crystal & symmetry & system & functional & remark & volume [Å³/atom] & expt. \\
\hline
HfZn3PN5 & Cc, #9 & - & r2SCAN+rVV10 & - & 11.4 & - \\
Bi4SnCr2 & P-1, #2 & - & r2SCAN+rVV10 & - & 28.0 & - \\
ZrZnIn2N4 & Pm, #6 & - & HISS & - & 14.4 & - \\
Cu3CdRh2 & Cmmm, #65 & - & DFT-PBEsol & - & 13.3 & - \\
WC-type niobium nitride & - & -3% [11-20] uniaxial strain & AM05 & - & 10.5 & unstrained NbN (P-6m2): volume = 10.44 Å³/atom (diffraction) \\
ordered AlAs0.5P0.5 & P-4m2, #115 & - & DFT-r2SCAN & - & 21.7 & - \\
Ga5CoY & P4/mmm, #123 & (001)-plane biaxial strain: +2.25% & MACE-MPA-0 (machine-learned potential) & - & 18.0 & - \\
Zr3CoN & Cmcm & - & DFT-r2SCAN & - & 16.2 & - \\
Sc3AsP2 & P-3m1, #164 & - & DFT-r2SCAN & - & 19.4 & - \\
ZnNiY2Si2 & Pmm2, #25 & at p = 7.5 GPa & HSEsol & doubtful: the cell's symmetry or starting geometry may have kept it from a lower structure & 17.3 & - \\
RuMoVTa & P4mm, #99 & - & DFT-PBEsol & - & 14.8 & - \\
AuCu3-type Al3Pu & - & - & OFR2 & - & 18.7 & - \\
Sr2Cu4GeSb3 & P-4m2 & - & DFT-r2SCAN & - & 21.4 & - \\
zinc perrhenate (ZnRe2O8) & P-3m1, #164 & - & rev-vdW-DF2 & - & 16.3 & - \\
Hf2Si3C4Ge & R3m, #160 & at p = 6 GPa & DFT-PBEsol & - & 13.6 & - \\
CoCeCl6 & P-1, #2 & - & r2SCAN+U+rVV10 & - & 25.6 & - \\
Nb3TiCN3 & R3m, #160 & - & DFT-r2SCAN & - & 10.6 & - \\
La2B8O15 & P2/c, #13 & - & DFT-r2SCAN & - & 8.7 & - \\
Mg3Ni2Sr & P6/mmm, #191 & - & DFT-PBEsol & - & 20.1 & - \\
SnZrTiS2Se4 & Cm, #8 & - & BEEF-vdW & - & 26.5 & - \\
AlFeGe & P4/nmm, #129 & - & DFT (LDA) & - & 13.5 & - \\
potassium nickel trichloride (KNiCl3) & P6_3cm, #185 & - & r2SCAN+U & - & 24.1 & volume = 23.80 Å³/atom (diffraction) \\
SnPd2Nb & Fm-3m, #225 & - & MACE-MPA-0 (machine-learned potential) & - & 17.5 & - \\
BiAg2Mg & P4/mmm, #123 & - & DFT-r2SCAN & - & 21.3 & - \\